When Ba3NiGe2O8 [P-3m1] is calculated with r2SCAN, the lattice constant a is 5.699 angstrom and the lattice constant c is 7.381 angstrom.
When SrAl2O4 [Fd-3m, cubic] is calculated with r2SCAN, the formation energy is -3.00 eV/atom. When SrAl2O4 (P21) is measured, the formation enthalpy is -554.98 kcal/mol (298 K).
When Mg2(SeO3)F2 [Pnma, orthorhombic] is calculated with r2SCAN, the 1D u_rms(Mg) at 298 K is 0.078 angstrom, the 1D u_rms(Se) at 298 K is 0.070 angstrom, the 1D u_rms(O) at 298 K is 0.088 angstrom and the 1D u_rms(F) at 298 K is 0.090 angstrom.
When Y4CSeS2 [P2/m] is calculated with r2SCAN, the Y 4d partial density of states at the Fermi level per eV per Y atom is 0.47, the C 2p partial density of states at the Fermi level per eV per C atom is 0.080, the Se 4p partial density of states at the Fermi level per eV per Se atom is 0.065 and the S 3p partial density of states at the Fermi level per eV per S atom is 0.060.
We ran r2SCAN+rVV10 on a film of lithium chloride (100) (Fm-3m) on HZO (001) (P-1) [baddeleyite (001)] and found that its work of separation is 1.19 J/m^2, its closest atomic contact across the interface is 1.85 angstrom and its interface dipole is -0.794 eV.
When orthorhombic SrCuO2 (under uniaxial strain of +2% in the [010] direction) is calculated with HSE06, the maximum atom-resolved spin moment is 0.717 μB, the E_strain is 2.128 meV/atom and the uniaxial tensile stress (negative in compression) is 2.432 GPa.
We ran r2SCAN on InTa2S4 [Imm2, orthorhombic] (remark: metallic, and in good metals electrons carry most of the heat) and found that its K/μ is 1.82, its longitudinal wave speed c_L is 3.81 km/s, its transverse elastic wave velocity v_t is 2.15 km/s, its mean sound speed is 2.39 km/s, its T_D is 253 K and its κ_min is 0.57 W/(m·K).
We ran r2SCAN+rVV10 on PtO2(O2) [C2/m, monoclinic] and found that its elastic stiffness C46 is -3.5 GPa.
When FeTiF6 [P-1, triclinic] is calculated with HSE06, the calculated smallest valence-to-conduction band separation at the same k-point is 2.23 eV.
We ran HSE06 on interstitial H in Mg4TiN4 [P-1] and found that its (+/-) charge transition level above the VBM is 2.08 eV and its (+/-) charge transition level below the CBM is 0.70 eV.
We ran r2SCAN+rVV10 on BiCuP2Se6 [P-31c, trigonal] and found that its energy above the hull (EAH) is 18 meV/atom, its cohesive energy of the solid is 3.21 eV/atom, its calculated density is 5.45 g/cm3 and its ΔH_f (incl. SOC) is -0.183 eV/atom.
When Hf4Zn2Ga5 [P2/m] is calculated with PBEsol, the min. optical phonon freq. at Γ (imag. as negative) is 75.81 1/cm.
We ran r2SCAN on Zr4PdPt3 [Pm] and found that its elastic stiffness C46 is 1.5 GPa.
We ran r2SCAN on LaRh2Sn4 [Pnma] and found that its G is 47.2 GPa, its Young's modulus of elasticity is 122 GPa, its ν is 0.30, its calculated density is 8.93 g/cm3, its K is 98.4 GPa and its A^U is 0.24.
When 1T-HfS2 [P-3m1] is calculated with r2SCAN, the directionally averaged hole effective mass (harmonic mean) is 0.811 m₀.
We ran r2SCAN on SrSc(PO4)2 [C2/m, monoclinic] and found that its closest P–O contact distance is 1.52 angstrom, its closest Sc–O contact distance is 2.03 angstrom and its closest Sr–O contact distance is 2.57 angstrom.
We ran r2SCAN on orthorhombic BaH2 (300 K) and found that its frequency at which the normalised accumulated lattice thermal conductivity for 100 nm crystallites reaches 50% is 70 1/cm and its frequency at which the normalised accumulated lattice thermal conductivity for 100 nm crystallites reaches 90% is 103 1/cm.
When InGa7Te2Se6 [P3m1, trigonal] (at p = 2 GPa) is calculated with r2SCAN+D3(BJ), the volume strain ε_V is -5.566 %.
We ran r2SCAN on La2Pd4Ge3As [P4mm, tetragonal] and found that its G is 44.4 GPa, its Young's modulus of elasticity is 118 GPa, its ν is 0.33, its calculated density is 8.49 g/cm3, its K is 113 GPa and its A^U is 0.27.
When Tb3Ni13B2 [P6/mmm, hexagonal] is calculated with r2SCAN, the net non-4f magnetic moment is 0.00 μB per formula unit.
When MgPt2In [I4/mmm, tetragonal] is calculated with r2SCAN, the min. optical phonon freq. at Γ (imag. as negative) is 79.57 1/cm.
When the NaHfS2 (0001) surface [P63/mmc, hexagonal] is calculated with r2SCAN, the E_vac − E_F is 2.34 eV.
When YbIn2O(BO3)2 [C2, monoclinic] is calculated with r2SCAN, the DOS(E_F) (with SOC) is 0.52 per eV per atom.
We ran r2SCAN+U on Ag2VF6 [P42/mnm] and found that its net spin moment is 0.00 μ_B/atom.
When SrCa8Ag2 [C2/m] is calculated with r2SCAN, the average net Bader charge per Sr atom is 0.74 e, the average net Bader charge per Ca atom is 0.61 e and the average net Bader charge per Ag atom is -2.80 e.
When BiAlO3 [R-3, rhombohedral] is calculated with r2SCAN+D3(BJ), the min. optical phonon freq. at Γ (imag. as negative) is 111.1 1/cm.
We ran r2SCAN+rVV10 on amorphous As36S36Ga28 (remark: a learned potential made the glass; this method failed its lab check; its conductivities tend to be low) and found that its Allen-Feldman thermal conductivity at 600 K is 0.242 W/(m·K).
We ran HSE06 on substitutional Se on the Si site at the GaP/Si(001) interface (at a coverage of 1.69 × 10¹⁴ atoms cm⁻²) and found that its relative energy E_rel on an interior Si lattice site (main interface site taken as zero) is 0.17 eV and its site energy when replacing a host atom in the second silicon atomic layer, with the main interface site taken as zero is 0.00 eV.
When γ-CuMoO4 is calculated with r2SCAN, the atomic volume is 12.7 Å³/atom. When it is measured, the volume is 12.68 Å³/atom (diffraction).
We ran r2SCAN on Li3InV2O8 [R3, rhombohedral] and found that its incompressibility is 64 GPa.
When Sc2NiTl [P4/mmm, tetragonal] is calculated with PBEsol, the min. optical phonon freq. at Γ (imag. as negative) is 81.59 1/cm.
When HfCu4Be [R3m] is calculated with r2SCAN, the Re(ε) at 633 nm is -15 and the optical dielectric constant (imaginary part, 633 nm) is 31.